First-principles data

rev-vdW-DF2 predicts that anti-CdI2-type disilver fluoride has a volume of 14.9 Å^3/atom. Experimentally, it has a volume of 14.56 Å³/atom (diffraction).